First-principles data

Calculations on a-Ta$_{0.9}$Si$_{0.1}$O$_{2.45}$ with r²SCAN+rVV10 (remark: a learned potential made the glass) yield a S$_{vib}$(300 K) of 2.39 k_B per atom and a zero-point energy of 74.7 meV per atom. Calculations on PSe$_{3}$Sn$_{4}$ (space group I4/mmm) with r²SCAN+rVV10 yield an E$_{hull}$ of 78 meV per atom, a cohesive energy E$_{c}$ of 3.49 eV per atom, a D(E$_{F}$) of 0.35 per eV per atom, a band value of the electronic specific heat coefficient of 6.64 mJ/(mol K²), a density of 6.10 g/cc and a formation enthalpy with spin-orbit coupling of -0.288 eV per atom. With r²SCAN+U, we obtain for NiO$_{6}$Ta$_{2}$ (space group P4$_{2}$/mnm) a V(300 K) of 11.44 Å3/atom, a theoretical density at a temperature of 300 K of 8.33 g/cc, a B$_{static}$ of 209 GPa, a bulk modulus K at T = 0 K of 204 GPa, a bulk modulus K at T = 300 K of 201 GPa and a C$_{p}$(300 K) of 171.9 J/(mol K). In experiments on NiO6Ta2 (P42/mnm), the volume is 11.33 Å³/atom (diffraction). Calculations on VO2 (space group C2) (element: V) with harmonic phonons in HSE06 (with PBEsol+U's Born charges) yield a HSE06 ratio of the top to the bottom of the first phonon gap (1 if gapless) of 1.09, a vibrational zero-point energy (ZPE) with the HSE06 hybrid functional of 78.2 meV per atom, a vibrational entropy at 298 K (HSE06) of 46.5 J/(mol K), a HSE06 harmonic constant-volume heat capacity C$_{V}$ at 298 K of 53.1 J/(mol K), a centroid of the V partial vibrational density of states (VDOS) in HSE06 of 338 cm⁻¹ and a HSE06 mean force constant of V of 454 N/m. Experiment gives V2O4 (P21/c) a heat capacity of 118 J/(mol K) (298 K). Experiment gives VO2 (α) a standard entropy of 51.78 J/(mol K) (298 K). Calculations on FO$_{3}$Re (space group P2/c) with r²SCAN+rVV10 yield a vibrational entropy at 50 K of 14.0 J/(mol K), a vibrational entropy at 100 K of 34.0 J/(mol K), a vibrational entropy at 200 K of 73.5 J/(mol K), a vibrational entropy at 298 K of 106.0 J/(mol K), a vibrational entropy at 600 K of 177.5 J/(mol K) and a vibrational entropy at 1000 K of 237.0 J/(mol K). Calculations on Ir$_{3}$Se$_{2}$Te$_{4}$ (space group C2/m) with r2SCAN yield an E$_{hull}$ of 0.0 meV per atom, a cohesive energy E$_{c}$ of 4.32 eV per atom, a D(E$_{F}$) of 0.17 per eV per atom, a band value of the electronic specific heat coefficient of 3.69 mJ/(mol K²), a density of 10.16 g/cc and a formation enthalpy with spin-orbit coupling of -0.356 eV per atom. With r2SCAN, we obtain for GeOYb$_{3}$ (space group Pnma) an E$_{hull}$ of 0.0 meV per atom, a cohesive energy E$_{c}$ of 4.28 eV per atom, a D(E$_{F}$) of 0.29 per eV per atom, a band value of the electronic specific heat coefficient of 3.45 mJ/(mol K²), a density of 9.94 g/cc and a formation enthalpy with spin-orbit coupling of -1.704 eV per atom. With r2SCAN, we obtain for Au$_{3}$RhSr$_{6}$ (space group P2$_{1}$/c) an E$_{hull}$ of 38 meV per atom, a cohesive energy E$_{c}$ of 3.18 eV per atom, a D(E$_{F}$) of 0.46 per eV per atom, a band value of the electronic specific heat coefficient of 10.9 mJ/(mol K²), a density of 5.90 g/cc and a formation enthalpy with spin-orbit coupling of -0.529 eV per atom.